Compound & Symmetry & experiment & Theory & Cell volume per atom [Å3/atom] \\
\hline
TaTe4 & P4/mcc & TaTe4 (P4cc): volume = 28.89 Å³/atom (diffraction) & optB86b-vdW & 29.5 \\
dolomite (CaMgC$_2$O$_6$) & - & volume = 10.67 Å³/atom (diffraction) & optB88-vdW & 10.9 \\
tetragonal LiSn$_3$ & I4/mmm & - & r²SCAN+rVV10 & 24.2 \\
A-type Y2O3 & P-3m1 & Y2O3 (Ia-3): volume = 14.91 Å³/atom (diffraction) & HSE06 & 13.5 \\